aluminum phosphide (110) [F-43m]/boron nitride (110) [F-43m] heterojunction by r²SCAN+rVV10 with HSE06 band edges -> valence offset (film less substrate) 1.53 eV, conduction offset (film less substrate) -2.00 eV
CGaRuY2 in P4/mmm, No. 123 by r²SCAN -> elastic constant (C11) 210 GPa, elastic constant (C12) 29.5 GPa, elastic constant (C13) 64.1 GPa, elastic constant (C33) 362 GPa, elastic constant (C44) 47.7 GPa, elastic constant (C66) 30.2 GPa
AgAl2Sc2 in P4/mbm, No. 127 by r²SCAN -> field gradient Vzz (Al) -1.81 ×10²¹ V/m², field gradient's asymmetry (Al) 0.35, quadrupole coupling size (Al) 6.43 MHz, highest NQR line (Al) 1.88 MHz
Cd3Cl12Rb4Sn in Im-3m, No. 229 by r²SCAN+rVV10 -> mean Bader charge (Rb) 0.90 e, mean Bader charge (Cd) 1.22 e, mean Bader charge (Sn) 1.39 e, mean Bader charge (Cl) -0.72 e
Ag2O3Ti in Cmcm, No. 63 by r²SCAN+U -> shear modulus 16 GPa, Young's modulus 43 GPa
LaMg2N4Ta in Pmn21, No. 31 by r²SCAN -> powder d 5.66 pm/V, largest d with pump and harmonic polarised alike 8.10 pm/V, Miller ratio 0.065 pm/V
diamond-cubic Ge in Fd-3m, No. 227, As substitutional neighboring a B substitutional by r²SCAN -> binding energy (positive if they attract) (As_Ge(+1) + B_Ge(-1) → As_Ge–B_Ge(0)) 0.23 eV
TaN on InGaAs2(110) by r²SCAN with HSE06 band edges (remark: this method failed a lab check: a barrier's change between two contacts on one III–V crystal; this method failed a lab check: a barrier's change between two nitrides or other such compounds on Si or Ge) -> electron barrier 0.09 eV, hole barrier 0.43 eV
Y3ZnAl3 in C2/m by r²SCAN -> resistivity times mean free path along worst axis 35.7 ×10⁻¹⁶ Ω m², spin polarisation of current 16 %
Ca2O10Si2SnTi in P-1, No. 2, substitutional Al impurity at the Si site, in the growth environment that most promotes this defect by r²SCAN with HSE06 band edges -> formation energy with Fermi level at valence band top (charge +2) 0.88 eV, formation energy with Fermi level at valence band top (charge 0) 2.02 eV, formation energy with Fermi level at valence band top (charge -1) 3.28 eV
V11W2 in R-3m, No. 166 by r²SCAN -> mean Bader basin volume (V) 13.0 Å³, mean Bader basin volume (W) 19.6 Å³
F8MgY2 in C2/m, No. 12, under uniaxial strain of +3% in the [010] direction by r²SCAN (remark: without LO-TO splitting) -> highest zone-center phonon frequency 613 cm-1
InLiO6Si2 in C2/c, No. 15 by r²SCAN -> formation energy -2.66 eV/atom
thortveitite-type Ge2O7Sc2 by G0W0 from r²SCAN (with r²SCAN's spin-orbit coupling added) -> calculated least direct gap by G0W0 with spin-orbit coupling 7.11 eV, calculated excess of the least direct gap over the band gap by G0W0 with spin-orbit coupling 0.00 eV
Al2Ge2La in I4/mmm, No. 139 by r²SCAN -> formation energy -0.45 eV/atom
ScZrIr2 in Cmmm by GGA-PBEsol -> bulk modulus 195 GPa
CrIn in Fd-3m, No. 227 by HISS -> net magnetic moment 0.00 μB/atom
La4FeSn in Immm by r²SCAN -> states at the Fermi level 0.85 per eV per atom
K3AgMnCl6 in R-3c by HSE -> calculated least direct gap 5.07 eV
IrOY3 in Cmcm, No. 63, (010) face by r²SCAN (remark: on (010), next to Y) -> barrier to splitting adsorbed H2 in r2SCAN 0.01 eV, transition-state energy for splitting H2 in r2SCAN -0.09 eV
stannite Cu2GeHgS4 in I-42m, No. 121 by r²SCAN -> volume 19.9 Å³/atom; vs measured: volume = 19.84 Å³/atom (diffraction)
zinc-blende AsGa, Si interstitial migration, neutral by HSE -> migration barrier (in all three dimensions) 0.75 eV
AsPd5Y in P4/mmm, No. 123 by r²SCAN (remark: metallic, and in good metals electrons carry most of the heat) -> electronic thermal conductivity by Wiedemann Franz at 300 K 35 W/(m K), bulk over shear modulus 2.95, longitudinal sound speed 4.64 km/s, transverse sound speed 2.24 km/s, mean sound speed 2.52 km/s, Debye temperature 292 K, minimum lattice thermal conductivity 0.77 W/(m K)
ordered Cs1.5Na0.5AuAs in Pm, No. 6 by r²SCAN+rVV10 -> mean Bader charge (Cs) 0.70 e, mean Bader charge (Na) 0.81 e, mean Bader charge (Au) -0.54 e, mean Bader charge (As) -0.91 e
Al5Zn in Cm, No. 8 by r²SCAN -> unscreened plasma energy of free electrons 11.33 eV, least unscreened plasma energy over polarisations 10.90 eV, lowest plasmon 15.63 eV, plasmonic quality −ε1/ε2 at 633 nm 3.5, sunlight absorbed by an opaque piece 7 %, daylight through a 10 nm film 8 %
GeTh in Cmcm, No. 63 by r²SCAN -> energy above competing phases 113 meV/atom, states at Fermi level 0.39 per eV per atom
HfTe in P4/nmm, +3.6% biaxial strain in the (001) plane, other dimensions held by r²SCAN+D3(BJ) (remark: doubtful) -> mean Fermi velocity 2.728 10⁵ m/s
BaO8P2Zn2 in P21/c, No. 14 by r²SCAN shifted to the HSE06 gap -> onset of direct absorption at 1 per μm 6.80 eV, calculated onset above band gap 0.68 eV, onset of direct absorption at 10 per μm 7.65 eV, direct absorption at 589 nm 0.00 per μm, efficiency of an ideal solar cell 0.5 μm thick by direct absorption 0.0 %
GaP/AlP on GaAs0.6875P0.3125(001) by HSE06 + spin-orbit coupling -> electron barrier from the first layer into the second -0.402 eV, hole barrier from the first layer into the second 0.624 eV, calculated first layer's gap 1.79 eV, calculated second layer's gap 2.01 eV; vs measured: the interface of AlP with GaP (zincblende): valence band offset = 0.55 eV (GaP's edge is the higher)
gadolinium orthogallate (100) [Pnma] covered by gallium phosphide (110) [F-43m], lattice match 2 by r²SCAN+rVV10 -> work of separation 1.50 J/m², shortest distance across 1.98 Å, interface dipole 1.32 eV
As4BeCuGe2 in I-42m, No. 121 by PET-OMat-S (machine-learned potential) -> shear modulus (Hill average) 28.18 GPa, Young's modulus (Hill average) 74.00 GPa, elastic constant C11 93.60 GPa, elastic constant C12 54.25 GPa, elastic constant C13 53.76 GPa, elastic constant C33 83.77 GPa
PdPt2Zn3Zr3 in P-62m, No. 189, (10-10) face, film 18.6 angstroms in thickness by SOGGA -> density of states within about 0.2 eV of the Fermi level 0.676 states/eV per atom